formula	unit-cell volume (measured) [Å³]
Zr(Al0.25Co0.75)2 (alloy, C14, P63/mmc, Z = 4)	177
EuGe3Pt (I4mm, 10 atoms per cell, 293 K, Guinier powder XRD)	200